DFT results

HfSe<sub>2</sub>S (space group P2<sub>1</sub>/m) by evGW0 from r²SCAN => least direct gap by evGW0 1.70 eV
IrP2 (space group C2/c) by evGW0 from r²SCAN => least direct gap by evGW0 1.72 eV
Mg<sub>3</sub>TeSe<sub>2</sub> (space group C2/c) by evGW0 from r²SCAN => least direct gap by evGW0 2.75 eV
zinc-blende InAs (space group F-43m) by evGW0 from r²SCAN => least direct gap by evGW0 0.38 eV; vs measured: band gap = 0.36 eV